{"formula": "NbNi4As2", "sg": "P42/mnm", "xc": "r2SCAN", "Ni quadrupolar coupling magnitude [MHz]": 13.7, "highest-frequency Ni NQR line [MHz]": 7.37, "electric field gradient Vzz at As [×10²¹ V/m²]": -1.79, "asymmetry parameter of the electric field gradient at As": 0.47, "As quadrupolar coupling magnitude [MHz]": 13.5, "highest-frequency As NQR line [MHz]": 6.98}
{"formula": "Al5 Ga1 Zn6", "sg": "Cmmm", "xc": "r2SCAN", "average Bader volume of Zn [Å^3]": 16.2, "average Bader volume of Ga [Å^3]": 18.1, "average Bader volume of Al [Å^3]": 13.8}
{"formula": "Hf3IrN", "sg": "Cmcm", "xc": "r2SCAN", "average imaginary part of the interband relative permittivity (800–2500 nm)": 32}
{"formula": "Br6 I2 Na3 U1", "sg": "C2/m", "xc": "HSE06", "calculated energy band gap [eV]": 1.56}
{"formula": "Li2BaGeS3Se", "sg": "Cm", "xc": "HSE06", "formation enthalpy [eV per atom]": -1.36}
{"formula": "Pd5B2(100) on Ru(0001), fit 4", "xc": "r2SCAN+rVV10", "work of separation [J m⁻²]": 3.85, "d_min (film–substrate) [Å]": 2.11, "work function difference (Pd5B2 minus Ru) [eV]": -0.320}
{"formula": "Ba1 La2 O4", "sg": "Pnma", "xc": "r2SCAN", "b-axis electron effective mass [m₀]": 0.67, "electron effective mass along c [m₀]": 0.93, "electron effective mass along [100] [m₀]": 1.3}
{"formula": "Ba1 Ce1 Cs2 O4", "sg": "P2/m", "xc": "r2SCAN", "mean atoms-in-molecules (AIM) charge on Cs [e]": 0.80, "mean atoms-in-molecules (AIM) charge on Ba [e]": 1.51, "mean atoms-in-molecules (AIM) charge on Ce [e]": 2.27, "mean atoms-in-molecules (AIM) charge on O [e]": -1.34}
{"formula": "Ag1 La1 O1 S1(001) slab", "sg": "P4/nmm", "case": "terminated by a half-occupied layer of Ag, with S beneath, from the bulk band edges", "xc": "HSE06", "surface IP [eV]": 5.68}
{"formula": "In1 Mg2 Nb1 Rh4", "sg": "P4/mmm", "xc": "r2SCAN", "worst-axis resistivity scaling figure of merit ρ0 × λ [×10⁻¹⁶ Ω m²]": 29.4}
{"formula": "In1 N1 Sr2", "sg": "P2_1/m", "xc": "r2SCAN+rVV10", "mean atoms-in-molecules (AIM) charge on Sr [e]": 1.34, "mean atoms-in-molecules (AIM) charge on In [e]": -0.71, "mean atoms-in-molecules (AIM) charge on N [e]": -1.96}
{"formula": "I4/mmm Ca4Bi2O(001) on P3121 GeO2(10-11)", "xc": "r2SCAN+rVV10", "d_min (film–substrate) [Å]": 2.13, "potential step due to the interface dipole [eV]": -1.38}
{"formula": "Bi2 Hf4 Mn1", "sg": "I4/mcm", "xc": "r2SCAN", "formation enthalpy [eV per atom]": -0.31}
{"formula": "Ag3 In4 La2 Mg1", "sg": "P-4m2", "xc": "r2SCAN", "average Bader volume of La [Å^3]": 25.7, "average Bader volume of Mg [Å^3]": 8.0, "average Bader volume of Ag [Å^3]": 25.6, "average Bader volume of In [Å^3]": 28.1}
{"formula": "Np1 O6 Pr2", "sg": "Pnnm", "xc": "r2SCAN", "me* [m₀]": 8.40}
{"formula": "Au1 La2 O1 P2(110) slab", "sg": "C2/m", "case": "4.0 Å thin film", "xc": "r2SCAN+D3(BJ)", "surface IP [eV]": 4.20}
{"formula": "rutile MgF2", "case": "300 K", "xc": "r2SCAN", "κL,a [W/m·K]": 18, "κph ∥ b [W/m·K]": 18, "κL,c [W/m·K]": 30, "measured": "thermal conductivity = 21 W/(m K) (single crystal, in the basal plane), thermal conductivity = 0.21 W/(cm K) (single crystal, along c, at 273 or 293 K)"}
{"formula": "Al2 Ga1 N3", "sg": "I-4m2", "xc": "HSE06@PBE", "calculated energy band gap [eV]": 4.53, "measured": "Al2 Ga1 N3 (alloy, P63mc): band gap = 4.87 eV (film, optical transmittance and reflectance)"}
{"formula": "K5OsO6", "sg": "C2/m", "xc": "r2SCAN", "energy separation to the next valence band of the same spin [eV]": 1.31}
{"formula": "ZrB12(111) on Sr3P2O8(0001)", "xc": "r2SCAN+rVV10", "remark": "this method failed a lab check: work of separation", "work of separation [J m⁻²]": 0.89}
{"formula": "Hf5Si3 on Si(110), with segregated H", "xc": "r2SCAN with HSE06 band edges", "remark": "this method failed its lab check", "n-type SBH [eV]": 0.45, "p-type SBH [eV]": 0.67}
{"formula": "Au1 Ca3", "sg": "P2_1/m", "xc": "r2SCAN", "450 nm reflectance [%]": 65, "550 nm reflectance [%]": 69, "633 nm reflectance [%]": 69, "650 nm reflectance [%]": 69}
{"formula": "DyAlO3", "sg": "Pnma", "case": "at 600 K", "xc": "r2SCAN", "median heat-carrier MFP [nm]": 31, "median vg (heat carriers) [km s⁻¹]": 3.2, "median phonon scattering time for heat-carrying modes [ps]": 9.1}
{"formula": "Au1 Ga1 Te2", "sg": "I-42d", "xc": "r2SCAN", "min. optical phonon freq. at Γ (imag. as negative) [cm-1]": 19.65}
{"formula": "AgBiF4", "sg": "P4/mmm", "xc": "rMS-RPBEl", "atomic volume [Å³/atom]": 16.2}
{"formula": "Ag2 Au1 Sn4", "sg": "C2/m", "xc": "PBEsol", "mass density [g/cm³]": 8.966, "mean nearest-neighbour (NN) spacing [Å]": 2.802, "lattice constant a [Å]": 7.748, "unit cell dimension b [Å]": 4.474, "c lattice constant [Å]": 9.838, "angle between the a and c axes of the conventional cell [°]": 105.4}
{"formula": "Mo1 S1 Se3 Te2 W2", "sg": "Cm", "xc": "r2SCAN+D3(BJ)", "atomic volume [Å³/atom]": 21.7}
{"formula": "Ba4 O1 Sb2", "sg": "I4mm", "xc": "r2SCAN+rVV10", "remark": "without LO-TO splitting", "highest phonon wavenumber at q = 0 (without LO–TO splitting) [cm-1]": 216}
{"formula": "C1 Ge2 N1 Ti4", "sg": "P-3m1", "xc": "r2SCAN", "bulk modulus [GPa]": 175}
{"formula": "Cu1 S3 Sc1 Sr1", "sg": "Cmcm", "xc": "r2SCAN", "bulk modulus [GPa]": 67}
{"formula": "B2 O6 Ti1 Zn1", "sg": "P2_1/c", "case": "interstitial hydrogen", "xc": "r2SCAN with HSE06 band edges", "remark": "further charges may be stable", "unpaired electron number in the q = +1 state": 0.00, "unpaired electron number in the q = 0 state": 1}
{"formula": "Ag1 F3", "sg": "Pnma", "xc": "r2SCAN", "energy separation to the next valence band of the same spin [eV]": 0.00}